compound  symmetry  case  measured  method  remark  result
CeCoGeH  P4/nmm  -1.6% biaxial strain in the (110) plane  -  r2SCAN  -  relative change in the (110) interplanar spacing 0.923 %
Fe₂Pt₅  C2/c  -  -  r2SCAN  -  worst-axis resistivity scaling figure of merit ρ0 × λ 19.3 ×10⁻¹⁶ Ω m²; transport spin polarization 59 %
CaV3O6  P42/nmc  -  -  HSE06  -  theoretical band gap in one spin channel 4.89 eV
GaAl₃P₂Sb₂  R3m  under +1.2% shear between [11-20] and [1-100]  -  PBEsol  -  energy relative to the unstrained structure 0.229 meV atom⁻¹; shear stress component 0.321 GPa
BaSrLuFeO₆  F-43m  -  -  HSE06  -  magnetic moment per atom 0.3 μB/atom
SiGe(110) contacted by Zr₂Si  -  -  -  r2SCAN with HSE06 band edges  -  electron Schottky barrier 0.60 eV; hole Schottky barrier 0.43 eV
C₁₃H₁₃N₃O₅  P-1  -  -  r2SCAN+rVV10  -  theoretical band gap Eg 1.4 eV
Ba₂YTaO₆  Fm-3m  -  bulk modulus = 157 GPa (powder, synchrotron X-ray diffraction in a diamond anvil cell)  r2SCAN  -  dE_g/dP 14.8 meV/GPa; theoretical volume deformation potential of the band gap aV -2.24 eV; theoretical direct band gap deformation potential ∂Eg,dir/∂ln V -2.24 eV; B 151 GPa
RbTaO₃  Pm-3m  -  RbTaO3 (C2/m): volume = 16.53 Å³/atom (diffraction)  PBEsol  -  volume 13 Å³/atom
Cs6TlAs3  P21/m  -  -  r2SCAN+rVV10  -  per-atom electron population of the occupied Cs(5p) states 5.9; centre of gravity of the occupied Cs 5p states with respect to the top of the valence band -9.75 eV; per-atom electron population of the occupied Tl(6s) states 1.3; centre of gravity of the occupied Tl 6s states with respect to the top of the valence band -6.19 eV; per-atom electron population of the occupied Tl(6p) states 1.9; per-atom electron population of the occupied As(4s) states 1.7
non-crystalline Si–C–N (31 at.% Si, 51 at.% C and 18 at.% N, mass density 2.903 g cm⁻³)  -  -  -  r2SCAN+rVV10  a learned potential made the glass  harmonic heat capacity at 100 K 0.142 J/(g K); harmonic heat capacity at 150 K 0.298 J/(g K); harmonic heat capacity at 200 K 0.454 J/(g K); harmonic heat capacity at 250 K 0.597 J/(g K); harmonic heat capacity at room temperature 0.722 J/(g K); harmonic heat capacity at 400 K 0.917 J/(g K)
CuAlTiS₄  Imma  -  -  r2SCAN  -  mean atoms-in-molecules (AIM) basin volume for Cu 13.5 Å3; mean atoms-in-molecules (AIM) basin volume for Al 4.6 Å3; mean atoms-in-molecules (AIM) basin volume for Ti 8.9 Å3; mean atoms-in-molecules (AIM) basin volume for S 24.2 Å3
LaZnAsN  P6₃mc  -  -  r2SCAN  -  λ at the reflectance dip 490 nm; dip reflectance 10 %
Ti₂CrRu  P4/mmm  -  -  r2SCAN  -  interband contribution to ε2 at 0.5 eV 26; interband contribution to ε2 at 0.75 eV 16; interband contribution to ε2 at 1 eV 12; interband contribution to ε2 at 1.25 eV 18; interband contribution to ε2 at 1.5 eV 25; interband contribution to ε2 at 2 eV 30
Y₆In₂C (1 1 1)  Fm-3m  5.6 Å thick film  -  MACE-MPA-0 (machine-learned potential)  -  E_surf 0.8 J/m²
Hf₃Si₂  P4/mbm  300 K  -  r2SCAN  -  frequency below which phonons contribute 50% of κL 83 cm-1; frequency below which phonons contribute 90% of κL 121 cm-1
Cu₂Cr₂O₇  Fdd2  -  -  r2SCAN+U  -  hull distance 62 meV atom⁻¹; theoretical density 4.23 g/cm³
amorphous Ge29Te71  -  -  -  r2SCAN+rVV10  a learned potential made the glass  harmonic heat capacity at 500 K 0.221 J/(g K); harmonic heat capacity at 600 K 0.222 J/(g K)
Ag₂GeS₃  Cmc2₁  -  -  r2SCAN  signs depend on the cell's orientation  e15 coefficient -0.20 C/m²; e24 coefficient -0.17 C/m²; e31 coefficient -0.21 C/m²; e32 coefficient -0.20 C/m²; e33 coefficient 0.08 C/m²
Li2Ag3NpS6  C2/m  -  -  r2SCAN  -  closest Np–S contact distance 2.55 Å; closest Li–S contact distance 2.58 Å; closest Ag–S contact distance 2.59 Å
ScZnAl  Immm  -  -  r2SCAN  -  magnetic moment per atom 0.0 μB/atom
BaCaMnO₄  I4mm  ε_[001] = +1.5%, uniaxial  -  r2SCAN-L  -  theoretical band gap Eg 0.8 eV
Nb₃CTe₃  P2₁/m  -  -  r2SCAN  -  worst-axis resistivity scaling figure of merit ρ0 × λ 61.5 ×10⁻¹⁶ Ω m²
Ag₂GeSbS₄  Pmn2₁  -  -  HSE06  -  theoretical band gap Eg 0.0 eV